Calculated properties

We ran LDA (VWN) on a (0001)-oriented Li5Sn2 surface in R-3m (19.8 Å film) and found that its density of states within about 0.2 eV of the Fermi level is 0.358 states/eV per atom.
When C15 Al2Sc in Fd-3m is calculated with DFT (PBEsol), the density of states within about 0.2 eV of the Fermi level is 0.606 states/eV per atom, the shear modulus (Hill average) is 73.60 GPa, the Young's modulus (Hill average) is 174.6 GPa, the elastic constant C11 is 199.3 GPa, the elastic constant C12 is 39.45 GPa and the elastic constant C44 is 69.65 GPa.
When Ti in Fm-3m (+1.6% biaxial strain in the (111) plane, other dimensions held) is calculated with DFT (r2SCAN), the density of states within about 0.2 eV of the Fermi level is 1.615 states/eV per atom, the mean Fermi velocity is 3.335 10⁵ m/s, the Drude plasma energy (mean over directions) is 5.410 eV, the Drude plasma energy (in the basal plane) is 5.423 eV, the Drude plasma energy (along c) is 5.382 eV and the resistivity times mean free path, ρλ (mean over directions) is 6.211 10⁻¹⁶ Ω m². As measured, unstrained Ti (P63/mmc) has a plasma energy of 2.52 eV (Drude fit by eye to infrared optical constants).
When Ni3O in P6_322 is calculated with DFT (PBE), the density of states within about 0.2 eV of the Fermi level is 1.305 states/eV per atom, the spin polarisation near the Fermi level is -56.70 % and the largest spin moment on one atom is 0.775 μB.